First-principles data

* triclinic CuC6O6S2F4·6H2O in P-1: r2SCAN+rVV10 shear modulus of elasticity 7.5 GPa, elastic modulus (E) 19.9 GPa, transverse contraction ratio 0.32, ρ_calc 2.20 g/cc, incompressibility K 12.6 GPa, Ranganathan–Ostoja-Starzewski anisotropy index 5.7
* tetragonal CaGaRh2Si in I4mm: DFT-r2SCAN average Bader volume of Ca 13.3 Å3, average Bader volume of Rh 20.8 Å3, average Bader volume of Ga 16.9 Å3, average Bader volume of Si 15.0 Å3
* PtCrHfO6 in P42nm: DFT-r2SCAN energy above hull (E_hull) 82 meV/atom, cohesive energy of the solid 5.74 eV/atom, ρ_calc 8.76 g/cc, ΔHf (incl. SOC) -2.136 eV/atom
* trigonal B2CsH8Rb in P-3m1: DFT-r2SCAN atomic volume 14.4 Å³/atom
* trigonal BaCaP2Pd2 in P-3m1: DFT-r2SCAN daylight transmittance of a 10 nm film 55 %, hyperbolic window width 0.79 eV, average imaginary part of the interband relative permittivity (800–2500 nm) 11
* half-Heusler GePtTi, +2% [111] uniaxial strain, lateral dimensions fixed: DFT-r2SCAN nearest-neighbor distance averaged over all atoms 2.587 Å, shortest center-to-vertex distance in the Ge coordination polyhedron 2.588 Å, longest Ge–X distance (X = first-shell neighbor) 2.612 Å
* rhombohedral Dy3ErS8Tl4 in R-3m: r2SCAN+rVV10 conduction-band effective mass parallel to the ab plane 1.2 m_e, electron effective mass along the c axis 0.70 m_e
* tetragonal CaLa2Zn in P4/mmm: DFT (LDA) (remark: doubtful) mean Fermi speed 2.480 10⁵ m/s
* tetragonal Cu2EuS4Si in I-42m: DFT-r2SCAN atomic volume 19.4 Å³/atom
* triclinic BrCuI3Sc in P1: r2SCAN0+SOC computed lowest direct bandgap 4.537 eV
* hexagonal AlCuNiTi in P-6m2: SevenNet-l3i5 (machine-learned potential) lowest zone-centre optic mode frequency (negative when imaginary) 95.86 cm-1
* monoclinic AgCl4Li in C2/c: r2SCAN+rVV10 mean atoms-in-molecules (AIM) charge on Li 0.91 e, mean atoms-in-molecules (AIM) charge on Ag 0.93 e, mean atoms-in-molecules (AIM) charge on Cl -0.46 e
* BaZn(SeO4)2 in R-3, at 300 K: DFT-r2SCAN third-order anharmonic force in classically sampled thermal configurations as a percent of the harmonic force 15, 100 × τ_4ph⁻¹/τ_total⁻¹ for heat-carrying modes 10, percentage contribution of tunneling to thermal conductivity 16
* monoclinic CaN6Pu2Sr3 in C2/m: DFT-r2SCAN energy above hull (E_hull) 0.0 meV/atom, cohesive energy of the solid 4.75 eV/atom, ρ_calc 7.38 g/cc, ΔHf (incl. SOC) -1.244 eV/atom
* tetragonal Ga2SeSi in I-42d, F substituting for Se: r2SCAN with HSE06 band edges 0–0 transition energy for electron capture starting from charge state 0 0.95 eV, relaxation energy for electron capture in charge state 0 0.69 eV, mean phonon energy Eph for capture of an electron by the 0 charge state 11 meV, S (Huang–Rhys, lower bound) for e⁻ capture at q = 0 60.6, classical ΔEb for nonradiative electron capture at charge 0 0.02 eV
* rhombohedral LiO3Os in R-3c: DFT-r2SCAN (remark: has imaginary modes; without LO-TO splitting) highest optical phonon frequency at Γ 780 cm-1
* monoclinic IO4PSr2 in P21/c: DFT-r2SCAN elastic stiffness constant C44 32.5 GPa, elastic stiffness constant C55 18.0 GPa, elastic stiffness constant C66 12.1 GPa, elastic stiffness constant C15 3.0 GPa, elastic stiffness constant C25 -5.6 GPa, elastic stiffness constant C35 -5.9 GPa
* orthorhombic AlIn5Sb6 in Pmm2: DFT-PBEsol formation enthalpy -0.08 eV/atom
* tetragonal Ca3HfO7Ti in I4mm: DFT-r2SCAN unit-cell edge length a 3.972 Å, c 19.76 Å, ρ_calc 4.885 g/cc, nearest-neighbor distance averaged over all atoms 2.071 Å, shortest center-to-vertex distance in the Ca coordination polyhedron 2.203 Å, longest Ca–X distance (X = first-shell neighbor) 2.919 Å
* monoclinic CuF6HgNa2 in P21/c: DFT-r2SCAN energy above hull (E_hull) 26 meV/atom, cohesive energy of the solid 3.40 eV/atom, ρ_calc 5.23 g/cc, ΔHf (incl. SOC) -2.213 eV/atom
* triclinic Al3CuSe5 in P1: DFT-r2SCAN elastic stiffness constant C24 8.7 GPa, elastic stiffness constant C25 -0.6 GPa, elastic stiffness constant C26 0.2 GPa, elastic stiffness constant C34 -9.6 GPa, elastic stiffness constant C35 0.8 GPa, elastic stiffness constant C36 0.3 GPa
* hexagonal CaIn6Mg in P-6m2: DFT-r2SCAN average Bader volume of Ca 14.6 Å3, average Bader volume of Mg 9.1 Å3, average Bader volume of In 29.7 Å3
* tetragonal Heusler FeRh2Sn: r2SCAN with spin–orbit coupling MAE density -1.98 MJ/m³, magnetocrystalline anisotropy (MCA) -0.74 meV per magnetic atom, μ₀M_spin 0.81 T; vs experiment: saturation moment per atom = 0.925 μB
* orthorhombic As4NbTaTi4Zr2 in Amm2: DFT-HSE06 N(E) within ~0.4 eV of EF 0.457 states/eV per atom